Computed values

r²SCAN gives MgIrSb (space group F-43m) an absorption of a small sphere in water (400 to 700 nm) of 30 μm²/μm³ and an absorption of a small sphere in water (700 to 1350 nm) of 6.8 μm²/μm³.
r2SCAN + spin-orbit coupling gives Ca<sub>2</sub>CdAs<sub>2</sub> (space group Cmc2<sub>1</sub>) a undoped Seebeck coefficient (900 K) of -248 μV/K.
GGA-PBEsol gives MnN (space group I4/mmm) (+2% equibiaxial strain in (100)) a net magnetic moment of 0.00 μB per atom.
HSE predicts that Ar interstitial migration in zircon-type HfSiO<sub>4</sub> (neutral charge state) has a migration barrier (along [0 0 1]) of 0.02 eV.
GGA-PBEsol predicts that the (11-20) surface of Ba2ZnAl (space group R3m) (8.9 Å film) has a work function of 2.70 eV.
r²SCAN predicts that CdAs<sub>2</sub> (space group I4<sub>1</sub>22) (-1.6% equibiaxial strain in (100)) has a volume of 25.2 Å³ per atom.
r2SCAN+rVV10 shifted to the HSE06 gap predicts that LiBaBiS<sub>3</sub> (space group P2<sub>1</sub>/m) has a refractive index at 589 nm (at 31° from a) of 2.80, a refractive index at 589 nm (at 46° from c) of 2.88 and a refractive index at 589 nm (along b) of 2.97.
PET-OMat-S (machine-learned potential) gives Ca<sub>2</sub>MgSbAs (space group Cmc2<sub>1</sub>) a formation energy of -0.95 eV per atom.
r2SCAN+rVV10 predicts that CdIn<sub>2</sub>Cl<sub>2</sub>F<sub>2</sub> (space group C2/m) has a volume of 22.8 Å³ per atom.
r2SCAN+U predicts that the (100) Co<sub>2</sub>Mn<sub>3</sub>O<sub>8</sub> surface (space group Pmn2<sub>1</sub>) (O-terminated, with O (out of MnO), Mn (out of MnO) and Co<sub>2</sub>MnO<sub>4</sub> beneath) has a surface energy of 1.83 J/m².
PET-OMAD-S (machine-learned potential) gives W<sub>2</sub>Pt<sub>2</sub>AlCu (space group P2<sub>1</sub>/m) (-1% equibiaxial strain in (001)) a volume of 14.4 Å³ per atom.
HSE06 with r2SCAN's spin-orbit shift gives the BiTeBr/SnSe<sub>2</sub> vdW heterojunction a computed lower sheet's gap of 1.45 eV.
r²SCAN gives ordered Ba<sub>0.1</sub>Sr<sub>0.4</sub>Ca<sub>0.5</sub> (space group P4/mmm) a cohesive energy of 1.93 eV/atom and a density of 2.26 g/cm³.
PET-OMat-S (machine-learned potential) predicts that Pb3Zn2Te5 (space group Cm) (remark: doubtful: it relaxed to a cell whose proportions differ from the given one's by over 8%) has a shear modulus (Hill average) of 8.74 GPa, a Young's modulus (Hill average) of 23.12 GPa, a Poisson's ratio (Hill average) of 0.322, a longitudinal speed of sound in a polycrystal of 2.274 km/s, a transverse speed of sound in a polycrystal of 1.165 km/s and an elastic Debye temperature of 117.9 K.
r²SCAN gives Rh<sub>3</sub>PtGa (space group C2/c) a mean Bader charge (Rh) of -0.10 e, a mean Bader charge (Pt) of -0.45 e and a mean Bader charge (Ga) of 0.74 e.
r2SCAN+rVV10 predicts that Tl<sub>2</sub>NdTbSe<sub>4</sub> (space group P2/m) has a formation energy of -1.59 eV per atom.
r²SCAN gives Mg<sub>6</sub>SnO<sub>8</sub> (space group Fm-3m) a strongest Raman line of 637 cm-1, a strongest Raman line percent of area of 88, a strongest Raman line efficiency of 86 ×10⁻⁹ per cm per sr, a total Raman efficiency of 98 ×10⁻⁹ per cm per sr and a mean electronic permittivity of 3.08.
Experimentally, unstrained PbTe (Fm-3m) has a highest zone-centre phonon of 31.69 cm⁻¹ (300 K, zone-centre TO phonon). PET-MAD-S 1.6+D3(BJ) (machine-learned potential) predicts that PbTe (space group P4<sub>2</sub>/mnm) (lattice parameters set to HgTe values) (remark: without LO-TO splitting) has a highest zone-center phonon frequency of 184 cm⁻¹.
HSE06 + spin-orbit coupling gives electrons in the conduction band of KSb(PO<sub>4</sub>)<sub>2</sub> (space group R-3) a Seebeck coefficient at 300 K (doping 1e+18 per cm³) of -486 μV/K, a Seebeck coefficient at 300 K (doping 1e+19 per cm³) of -291 μV/K, a Seebeck coefficient at 300 K (doping 1e+20 per cm³) of -121 μV/K and a Seebeck coefficient at 300 K (doping 1e+21 per cm³) of -25 μV/K.
r²SCAN predicts that Y<sub>2</sub>ScMgC (space group P4/mmm) has a mean Bader basin volume (Y) of 19.8 Å³, a mean Bader basin volume (Sc) of 15.3 Å³, a mean Bader basin volume (Mg) of 39.0 Å³ and a mean Bader basin volume (C) of 21.4 Å³.
r²SCAN predicts that NaCuPaS<sub>3</sub> (space group Cmcm) has a net magnetic moment of 0.00 μB per atom.
r²SCAN gives LuMoO<sub>4</sub> (space group C2/c) a largest atomic moment of 0.46 μB, a magnetisation of 0.00 T and a lead of parallel spins over the best other order of -3 meV per magnetic atom.
r²SCAN gives MnTiS<sub>3</sub> (space group R-3) an electron mass (in the ab plane) of 1.8 m_e and an electron mass (along c) of 2.1 m_e.
r²SCAN gives Ca<sub>2</sub>Pd<sub>3</sub>ZnSi<sub>4</sub> (space group P-4m2) a bulk modulus of 107 GPa.